Simulation summary

When Fe3Ge (Pm-3m) is measured, the ordered moment is 2.2 μB (for Fe, by magnetisation measurements). WC gives the iron germanide Fe3Ge (Pm-3m) a density of states within about 0.2 eV of the Fermi energy of 0.805 states/eV per atom, a ⟨v_F⟩ of 2.422 10⁵ m/s, a near-E_F spin polarization of -51.50 % and a maximum local spin moment of 2.213 μB. PBEsol gives the (100) surface of Au3Ag4 (C2/m) (12.3 Å film) (remark: doubtful) a density of states within about 0.2 eV of the Fermi energy of 0.253 states/eV per atom. PBEsol predicts that the samarium titanium aluminum nitride SmTi2AlN (P4/mmm) has a density of states within about 0.2 eV of the Fermi energy of 1.875 states/eV per atom, a near-E_F spin polarization of 59.84 % and a maximum local spin moment of 5.276 μB. PBEsol predicts that Si4GeSn3 (R3m) ((0001) biaxial strain, ε = +2%) has a density of states within about 0.2 eV of the Fermi energy of 0.158 states/eV per atom and an avg. in-plane stress (+ = tension) of 2.271 GPa.